Hf2ZrIn (space group P4/mmm)
functional: r²SCAN
states at the Fermi level per eV per atom of its element (Hf 5d): 0.80
states at the Fermi level per eV per atom of its element (Zr 4d): 0.90
states at the Fermi level per eV per atom of its element (In 5s): 0.015
states at the Fermi level per eV per atom of its element (In 5p): 0.21

Y6WSe12 (space group R-3)
functional: r²SCAN
volume: 26.6 Å³/atom

CoPtCuAl3 (space group Pmm2)
functional: GGA-PBEsol
volume: 15.9 Å³/atom

SrMg3SiN4 (space group I41/a), C atom occupying a N lattice site, frac. coords [0.05, 0.08, 0.2], Wyckoff symbol 16f
functional: DD-RSH-CAM
transition level above valence band (+1/0): 1.39 eV
transition level below conduction band (+1/0): 3.02 eV
transition level above valence band (0/-1): 2.04 eV
transition level below conduction band (0/-1): 2.37 eV

Yb2CoRuO6 (space group P-1)
functional: r²SCAN+U
states at the Fermi level: 0.92 per eV per atom

La2PdAu3Sn4 (space group P-4m2)
functional: r²SCAN
resistivity times mean free path along worst axis: 30.4 ×10⁻¹⁶ Ω m²

Ti2RhPd2 (space group Cmcm)
functional: r²SCAN
resistivity times mean free path along worst axis: 32.2 ×10⁻¹⁶ Ω m²

BaFe(PO4)F2 (space group P21/c)
functional: r²SCAN+U shifted to the HSE06 gap
refractive index at 589 nm (at 56° from c): 1.72
refractive index at 589 nm (along b): 1.76
refractive index at 589 nm (at 28° from a): 1.82

2H-silicon carbide, under biaxial strain of -1.5% in the (11-20) plane
functional: GGA-PBEsol
remark: without LO-TO splitting
top optical phonon: 857 cm-1
measured: unstrained SiC (3C (zinc blende), F-43m): highest zone-centre phonon 797.5 cm⁻¹ (292 K, FTIR reflectance)

(110) Ca2Ag surface (space group Pnma), 5.3 Å thick
functional: r²SCAN+SOC
remark: doubtful
density of states within about 0.2 eV of the Fermi level: 0.707 states/eV per atom

IrO2(100)/Y3TaO7(100)
functional: r²SCAN+rVV10
shortest distance across: 1.87 Å
interface dipole: 2.40 eV

HfAg4Zn (space group F-43m)
functional: SOGGA
density of states within about 0.2 eV of the Fermi level: 0.272 states/eV per atom

Sr4BiAsN (space group Cmcm)
functional: r²SCAN+rVV10
mean Bader basin volume (Sr): 20.5 Å³
mean Bader basin volume (Bi): 57.1 Å³
mean Bader basin volume (As): 50.6 Å³
mean Bader basin volume (N): 19.2 Å³

Fm-3m Cu(111) on C2/m CuNbO3(021)
functional: r²SCAN+rVV10 with HSE06 band edges
remark: this method failed a lab check: a barrier's change between two metals on one substrate
electron barrier: 0.399 eV
hole barrier: 1.84 eV

pentaniobium trisilicide (Nb5Si3) (space group I4/mcm)
functional: r²SCAN
density: 7.13 g/cm³
energy above competing phases: 44 meV/atom
cohesive energy: 6.46 eV/atom
states at Fermi level: 0.47 per eV per atom
measured: density 7.09 g/cm³ (α, tetragonal, from X-rays)

potassium cesium antimonide (CsK2Sb) (space group Fm-3m), Ba atom occupying a Cs lattice site
functional: HSE
remark: further charges may be stable
transition level above valence band (+1/0): 1.76 eV
transition level below conduction band (+1/0): 0.01 eV

KGaSe2 (space group C2/c)
functional: revTPSS
density: 3.82 g/cm³

CsHgNiCl6 (space group C2)
functional: r²SCAN+U+rVV10
net moment: 0.00 μB/atom

V4OF11 (space group P1)
functional: r²SCAN+U
energy above hull: 0.0 meV/atom
density: 3.54 g/cm³

ZnIn2SnSb4 (space group I-42m), holes
functional: r²SCAN with spin–orbit coupling
remark: The undoped crystal's own electrons and holes change the coefficient by 10 μV/K or more up to 10¹⁹ per cm³ at 300 K, up to 10¹⁹ at 600 K and up to 10²⁰ at 900 K, and the second set's often at heavier doping and lower temperature too. Those values, of which some even have their sign reversed, hang on the gap, and on giving electrons and holes the same relaxation time. r2SCAN usually makes a gap too narrow. HSE06 gives these bands a gap of 0.22 eV
highest power factor over relaxation time (300 K): 3.8 ×10¹⁰ W/(m K² s)
highest power factor over relaxation time (600 K): 13 ×10¹⁰ W/(m K² s)
highest power factor over relaxation time (900 K): 30 ×10¹⁰ W/(m K² s)

AlGaN2(0001)–ScGa interface
functional: r²SCAN
interface energy: -0.13 J/m²

Y2SiO5 (space group P21/c), C on O's site, site 4e at 0.29 0.07 0.34, in the growth that favours it most
functional: r²SCAN with HSE06 band edges
formation energy with Fermi level at valence band top (charge +4): -6.28 eV
formation energy with Fermi level at valence band top (charge +3): -3.90 eV
formation energy with Fermi level at valence band top (charge +1): 1.99 eV
formation energy with Fermi level at valence band top (charge -1): 8.02 eV
formation energy with Fermi level at valence band top (charge -2): 12.06 eV

pyrochlore Tm2Ru2O7
functional: r²SCAN
remark: 4f levels left out; 4f moments left out
gap slope with pressure: -3.9 meV/GPa
theoretical gap slope with log volume: 0.85 eV
theoretical least direct gap slope with log volume: 0.85 eV
log moment slope with log volume: 0.36
hydrostatic bulk modulus: 218 GPa

strontium orthoarsenate (Sr3(AsO4)2) (space group R-3m)
functional: HSE
theoretical band gap: 6.23 eV